Computed values

Crystal; Symmetry; Case; lab value; Theory; Remark; Result
alpha-quartz SiO2; P3221; C on Si's site next to interstitial O; -; PBE0; the host may rearrange around C_Si–O_i(+2); transition level ε(+/2+) measured from the VBM 0.96 eV
CaCo6O12; C2/c; -; -; r2SCAN+U; -; volume 11 Å3/atom
Ca2TaN3; Cmc21; -; -; HSE06 hybrid DFT; -; calculated electronic band gap 2.2 eV
monoclinic HfO2(10-1) with a rhombohedral AlF3(11-20) overlayer; -; -; -; r2SCAN+rVV10 with HSE06 band edges; -; "valence band lineup (film measured from the substrate) -4.31 eV; conduction band lineup (film measured from the substrate) 0.77 eV"
silver tetracyanoborate; P-43m; Cr on the B site, sublattice concentration 1/4; -; DFT (PBEsol); -; "net spin magnetic moment per cell 3 μB; maximum atom-resolved spin moment 2.209 μB"
Hf3Ni4Sb4; I-42m; -; -; HSE06 hybrid DFT; -; "calculated minimum direct band gap 1.29 eV; calculated Eg (with SOC) 0.84 eV; calculated Eg^dir (with SOC) 1.24 eV"
LiAg2InCl6; R3; -; -; r2SCAN meta-GGA; -; "In NQCC (absolute value) 2.22 MHz; highest In NQR frequency 0.370 MHz"
La2MoTe3O12; Pnma; -; -; r2SCAN meta-GGA; -; "shear modulus 23.7 GPa; Young's modulus 61.9 GPa; ν 0.30; volumetric mass density 5.35 g/cm^3; B 51.6 GPa; elastic anisotropy index Aᵁ 0.30"
cesium hexafluorotitanate; Fm-3m; vanadium on the Ti site, sublattice concentration 1/4; -; r2SCAN+D3(BJ); -; "net spin magnetic moment per cell 1 μB; maximum atom-resolved spin moment 0.867 μB"
CuFeGe2O6; C2/c; -; -; r2SCAN+U; -; K0 84 GPa
K6Co2O5; P42/mnm; -; -; HSE06 hybrid DFT; -; calculated minimum direct band gap 2.84 eV
Ru2CuAl3; P4/mmm; -; -; SevenNet-l3i5 (machine-learned potential); -; "Hill-averaged shear modulus GH 52.20 GPa; modulus of elasticity (Hill average) 140.2 GPa; C11 242.7 GPa; C12 132.1 GPa; C13 109.3 GPa; C33 177.8 GPa"
Y3Cu2Ag3; P-62m; -; -; r2SCAN meta-GGA; -; "shear modulus 25.7 GPa; Young's modulus 69.3 GPa; ν 0.35; volumetric mass density 7.07 g/cm^3; B 74.9 GPa; elastic anisotropy index Aᵁ 0.09"
Li2MgSi4Se2S2; P-3m1; -; -; r2SCAN+rVV10; -; "shear modulus 35 GPa; Young's modulus 88 GPa"
Mg6Ni3Mn2O12; C2; temperature: 300; -; Boltzmann equation in the hybrid HSE06; without scattering by spins; "average lattice thermal conductivity at room temperature from the Boltzmann transport equation (HSE06) 9.56 W m⁻¹ K⁻¹; smallest principal value of the HSE06 BTE lattice thermal conductivity tensor at room temperature 9.15 W m⁻¹ K⁻¹; κL,max/κL,min at room temperature (HSE06, BTE) 1.11"
Ga2SiSe; I-42d; -; -; r2SCAN meta-GGA; -; magnetization M 0.0 μ_B/atom
C4H4N2S2; P21/c; -; -; r2SCAN+rVV10; -; calculated electronic band gap 2.5 eV
silver thiophosphate; Pmn21; Mo on the P site, sublattice concentration 1/4; undoped Ag3PS4 (Pmn21): band gap 2.43 eV (powder, diffuse reflectance); HSE06 hybrid DFT; doubtful; calculated largest spacing between adjacent energy levels near the Fermi level 0.940 eV
HfZrMn4; R3m; -; -; r2SCAN meta-GGA; metallic, and in good metals electrons carry most of the heat; "K/G 0.82; speed of longitudinal sound waves 4.70 km/s; shear sound velocity 3.20 km/s; Debye sound velocity vD 3.49 km/s; Debye temperature (ΘD) 411 K; amorphous limit of the lattice thermal conductivity 0.97 W m⁻¹ K⁻¹"
Bi2SnTe4; R-3m; -; density 7.49 g/cm³ (trigonal, calculated from lattice parameters); HSE06+D3; -; "calculated minimum direct band gap 0.61 eV; volumetric mass density 7.79 g/cm^3; E_compound − E_competing phases 0 meV per atom"
KNaZnCdSbP; P3m1; -; -; DFT (PBEsol); -; median optical excitation energy 2.882 eV
MgCd4Te5; R3m; Mg on the Cd site, under growth conditions most conducive to the defect, on the 3a site at (0, 0, 0.6); -; r2SCAN+rVV10 with HSE06 band edges; -; defect formation energy ΔHD,q (q = 0, EF = EV) 0.00 eV
CoPt5; C2/m; -; -; r2SCAN meta-GGA; -; "Co NQCC (absolute value) 51.9 MHz; highest Co NQR frequency 11.0 MHz"
Ag2TeSe2S; Cc; -; -; r2SCAN with spin–orbit coupling; The undoped crystal's own electrons and holes change the coefficient by 10 μV/K or more up to 10¹⁸ per cm³ at 600 K and up to 10¹⁹ at 900 K, and the second set's often at heavier doping and lower temperature too. Those values hang on the gap, and on giving electrons and holes the same relaxation time. r2SCAN usually makes a gap too narrow. HSE06 gives these bands a gap of 1.24 eV; "conductivity-to-relaxation-time ratio (undoped, most conductive direction, 600 K) 0.0080 ×10¹⁸ per Ω m s; conductivity-to-relaxation-time ratio (undoped, most conductive direction, 900 K) 0.16 ×10¹⁸ per Ω m s; intrinsic conductivity per relaxation time σ/τ at 600 K along the second most conductive axis 0.0062 ×10¹⁸ per Ω m s; intrinsic conductivity per relaxation time σ/τ at 900 K along the second most conductive axis 0.13 ×10¹⁸ per Ω m s; relaxation-time-normalized conductivity at 600 K (undoped, third-highest principal value) 0.0029 ×10¹⁸ per Ω m s; relaxation-time-normalized conductivity at 900 K (undoped, third-highest principal value) 0.065 ×10¹⁸ per Ω m s"
LiY2AgS4; P2/m; -; -; r2SCAN meta-GGA; -; "energy above the ground-state hull 20 meV per atom; energy of cohesion 4.89 eV atom⁻¹; volumetric mass density 4.15 g/cm^3"
InGeTe2; R-3m; -; -; DFT (PBEsol); -; "ωln 9.5 meV; London penetration depth λL in the clean limit 51 nm; ξ0 (clean limit) 128 nm; superconducting gap anisotropy on the Fermi surface 14 %; twice the first moment of the Eliashberg function α²F(ω) 96 meV²"
MgB2C2(110) surface; Pnnm; B termination above C and B; -; r2SCAN meta-GGA; -; vertical relaxation of surface boron (negative towards the centre of the slab) -0.14 Å
InP/In0.75Ga0.25As0.5625P0.4375 on InP(001); -; -; -; HSE06 with spin–orbit coupling; -; "conduction band lineup (second layer measured from the first layer) -0.214 eV; valence band lineup (first layer measured from the second layer) -0.277 eV; calculated bandgap of the first layer 1.384 eV; calculated bandgap of the second layer 0.894 eV"
TiIr5Al4; P4/mmm; -; -; r2SCAN meta-GGA; -; volume 14 Å3/atom
Rb6MnTe4; P63mc; -; -; r2SCAN+rVV10; -; "zz component of the Mn electric-field-gradient tensor in its principal axis system 0.102 ×10²¹ V/m²; quadrupole asymmetry parameter for manganese 0.00; Mn NQCC (absolute value) 0.812 MHz; highest Mn NQR frequency 0.244 MHz"
Au(111) on Si-ended RuSi(111) (caesium chloride structure); -; -; -; r2SCAN+rVV10; -; "work of separation 2.50 J m-2; work of adhesion (lesser of the work of separation and twice the metal surface energy) 2.45 J m-2; interfacial distance 1.80 Å"
MgGa2Te4; I-42m; -; -; r2SCAN+rVV10; -; "energy above the ground-state hull 19 meV per atom; energy of cohesion 3.11 eV atom⁻¹; volumetric mass density 5.05 g/cm^3; heat of formation with spin-orbit effects included -0.546 eV atom⁻¹"